Computed values

vacancy-ordered double perovskite TiRb2Cl6(111) surface (space group Fm-3m), 17.7 Å film by SCAN -> calculated direct band gap 2.537 eV
tetragonal UPdO4 (space group I4/mmm) by r²SCAN+rVV10 -> bulk elastic modulus 151 GPa
monoclinic Ga6P3As2Sb (space group Cm) by GGA-PBEsol (remark: doubtful: the gap is so narrow that the bands may be inverted) -> hole effective mass m_h* harmonically averaged over directions 0.112 m_0
Ta2CS (space group P63/mmc), (0001) surface by r²SCAN+rVV10 -> vacuum work function 5.25 eV
orthorhombic KOH·4H2O (space group Amm2) by r²SCAN+rVV10 -> E_form -1.16 eV per atom
tetragonal AlGaBr4 (space group I4_1/a) by HSE06 hybrid DFT -> calculated smallest direct band-gap energy E_g,dir 4.54 eV
orthorhombic Pd2BaSi (space group Pmmn) by r2SCAN meta-GGA -> net spin moment 0.00 μ_B/atom
V3CAs (space group Cmcm), pH: 7 by a Pourbaix diagram (r²SCAN, with tabulated energies of ions and oxides) -> aqueous decomposition free energy ΔG_pbx at 1.23 V and pH 7 5.91 eV per atom, fraction of atoms, not counting oxygen and hydrogen, that pass into solution or the gas phase at pH 7 and a potential of 1.23 V 100 %, Pilling–Bedworth ratio for the O-containing solids formed at pH 7 and 1.23 V 0.0